Computed values

Q: What does r2SCAN+rVV10 give for tetragonal CsKCa2Sb2 (P4mm, no. 99)?
A: The isochoric heat capacity (50 K) is 81.0 J/(mol K), the isochoric heat capacity (100 K) is 120.6 J/(mol K), the isochoric heat capacity (200 K) is 141.0 J/(mol K), the isochoric heat capacity (298 K) is 145.8 J/(mol K), the isochoric heat capacity (600 K) is 148.8 J/(mol K) and the isochoric heat capacity (1000 K) is 149.4 J/(mol K).

Q: What does r²SCAN give for moganite (SiO2) (C2/c)?
A: The isochoric heat capacity (50 K) is 5.7 J/(mol K), the isochoric heat capacity (100 K) is 15.6 J/(mol K), the isochoric heat capacity (200 K) is 32.4 J/(mol K), the isochoric heat capacity (298 K) is 43.8 J/(mol K), the isochoric heat capacity (600 K) is 62.1 J/(mol K) and the isochoric heat capacity (1000 K) is 69.6 J/(mol K).
When SiO2 (amorphous, glass) is measured, the heat capacity is 45.3 J/(mol K) (311 K).

Q: What does r²SCAN give for monocalcium aluminate-II (CaAl2O4)?
A: The isochoric heat capacity (50 K) is 14.0 J/(mol K), the isochoric heat capacity (100 K) is 44.8 J/(mol K), the isochoric heat capacity (200 K) is 90.3 J/(mol K), the isochoric heat capacity (298 K) is 119.7 J/(mol K), the isochoric heat capacity (600 K) is 155.4 J/(mol K) and the isochoric heat capacity (1000 K) is 167.3 J/(mol K).
As measured, it has a heat capacity of 118 J/(mol K) (powder, 298 K, adiabatic calorimetry).

Task: estimate the r²SCAN result for rock-salt GaTe (Fm-3m).
Answer: isochoric heat capacity (50 K) 29.0 J/(mol K), isochoric heat capacity (100 K) 43.0 J/(mol K), isochoric heat capacity (200 K) 48.0 J/(mol K), isochoric heat capacity (298 K) 49.0 J/(mol K), isochoric heat capacity (600 K) 49.6 J/(mol K) and isochoric heat capacity (1000 K) 49.8 J/(mol K)
Experiment gives GaTe (C2/m) a heat capacity of 48.96 J/(mol K) (298.15 K, adiabatic calorimetry).

Task: estimate the r²SCAN result for monoclinic Li3LaY2Se6 (C2/m, no. 12).
Answer: isochoric heat capacity (50 K) 106 J/(mol K), isochoric heat capacity (100 K) 214 J/(mol K), isochoric heat capacity (200 K) 272 J/(mol K), isochoric heat capacity (298 K) 287 J/(mol K), isochoric heat capacity (600 K) 296 J/(mol K) and isochoric heat capacity (1000 K) 298 J/(mol K)

Task: estimate the r2SCAN+U result for trigonal SrMgNiF6 (P-31c, no. 163).
Answer: isochoric heat capacity (50 K) 35.1 J/(mol K), isochoric heat capacity (100 K) 90.0 J/(mol K), isochoric heat capacity (200 K) 161.1 J/(mol K), isochoric heat capacity (298 K) 190.8 J/(mol K), isochoric heat capacity (600 K) 215.1 J/(mol K) and isochoric heat capacity (1000 K) 221.4 J/(mol K)

Task: estimate the r²SCAN result for gurimite (barium orthovanadate) (Ba3V2O8).
Answer: isochoric heat capacity (50 K) 74 J/(mol K), isochoric heat capacity (100 K) 146 J/(mol K), isochoric heat capacity (200 K) 217 J/(mol K), isochoric heat capacity (298 K) 254 J/(mol K), isochoric heat capacity (600 K) 299 J/(mol K) and isochoric heat capacity (1000 K) 315 J/(mol K)

Task: estimate the r2SCAN+rVV10 result for B1 barium telluride (BaTe).
Answer: isochoric heat capacity (50 K) 32.0 J/(mol K), isochoric heat capacity (100 K) 44.2 J/(mol K), isochoric heat capacity (200 K) 48.4 J/(mol K), isochoric heat capacity (298 K) 49.2 J/(mol K), isochoric heat capacity (600 K) 49.8 J/(mol K) and isochoric heat capacity (1000 K) 49.8 J/(mol K)

Q: What does r²SCAN give for tetragonal Ba3Sc2F12 (P4/mbm, no. 127)?
A: The isochoric heat capacity (50 K) is 80 J/(mol K), the isochoric heat capacity (100 K) is 192 J/(mol K), the isochoric heat capacity (200 K) is 321 J/(mol K), the isochoric heat capacity (298 K) is 371 J/(mol K), the isochoric heat capacity (600 K) is 410 J/(mol K) and the isochoric heat capacity (1000 K) is 418 J/(mol K).

Q: What does r²SCAN give for CoSb3 (Im-3)?
A: The isochoric heat capacity (50 K) is 29.6 J/(mol K), the isochoric heat capacity (100 K) is 64.8 J/(mol K), the isochoric heat capacity (200 K) is 88.4 J/(mol K), the isochoric heat capacity (298 K) is 94.4 J/(mol K), the isochoric heat capacity (600 K) is 98.4 J/(mol K) and the isochoric heat capacity (1000 K) is 99.2 J/(mol K).

Task: estimate the r²SCAN result for orthorhombic Nd4O4Se3 (Amm2, no. 38).
Answer: isochoric heat capacity (50 K) 70 J/(mol K), isochoric heat capacity (100 K) 143 J/(mol K), isochoric heat capacity (200 K) 213 J/(mol K), isochoric heat capacity (298 K) 241 J/(mol K), isochoric heat capacity (600 K) 265 J/(mol K) and isochoric heat capacity (1000 K) 271 J/(mol K)

Q: What does r²SCAN give for scheelite-type BaMoO4 (I41/a)?
A: The isochoric heat capacity (50 K) is 33.0 J/(mol K), the isochoric heat capacity (100 K) is 66.0 J/(mol K), the isochoric heat capacity (200 K) is 98.4 J/(mol K), the isochoric heat capacity (298 K) is 115.8 J/(mol K), the isochoric heat capacity (600 K) is 137.4 J/(mol K) and the isochoric heat capacity (1000 K) is 144.6 J/(mol K).
As measured, it has a heat capacity of 118.4 J/(mol K) (298.15 K, low-temperature calorimetry).

Task: estimate the r²SCAN result for rhombohedral BaSn4(PO4)6 (R-3, no. 148).
Answer: isochoric heat capacity (50 K) 94 J/(mol K), isochoric heat capacity (100 K) 238 J/(mol K), isochoric heat capacity (200 K) 441 J/(mol K), isochoric heat capacity (298 K) 567 J/(mol K), isochoric heat capacity (600 K) 752 J/(mol K) and isochoric heat capacity (1000 K) 822 J/(mol K)

Task: estimate the r2SCAN+U+rVV10 result for monoclinic NH4Co(HCO2)Cl2 (C2/c, no. 15).
Answer: isochoric heat capacity (50 K) 38 J/(mol K), isochoric heat capacity (100 K) 92 J/(mol K), isochoric heat capacity (200 K) 143 J/(mol K), isochoric heat capacity (298 K) 164 J/(mol K), isochoric heat capacity (600 K) 206 J/(mol K) and isochoric heat capacity (1000 K) 241 J/(mol K)

Q: What does r2SCAN+U give for rhombohedral CoAuO2 (R-3m, no. 166)?
A: The isochoric heat capacity (50 K) is 13.2 J/(mol K), the isochoric heat capacity (100 K) is 29.2 J/(mol K), the isochoric heat capacity (200 K) is 55.6 J/(mol K), the isochoric heat capacity (298 K) is 72.8 J/(mol K), the isochoric heat capacity (600 K) is 91.6 J/(mol K) and the isochoric heat capacity (1000 K) is 96.4 J/(mol K).

Task: estimate the r2SCAN+rVV10 result for rhombohedral Sb8Te9 (R-3m, no. 166).
Answer: isochoric heat capacity (50 K) 252 J/(mol K), isochoric heat capacity (100 K) 364 J/(mol K), isochoric heat capacity (200 K) 408 J/(mol K), isochoric heat capacity (298 K) 416 J/(mol K), isochoric heat capacity (600 K) 422 J/(mol K) and isochoric heat capacity (1000 K) 423 J/(mol K)